Nd(NO3)3·6H2O (space group P-1)
functional: HSE
remark: 4f levels left out
calculated direct band gap: 5.36 eV

Ta2O5 (space group P2/m)
functional: HSE
calculated direct band gap: 4.13 eV
calculated E_g^SOC: 3.89 eV
calculated min. direct gap (incl. SOC): 4.08 eV
measured: Ta2O5 (Amm2): band gap = 4.0 eV (powder, diffuse reflectance); Ta2O5 (phase not stated): band gap = 3.9 eV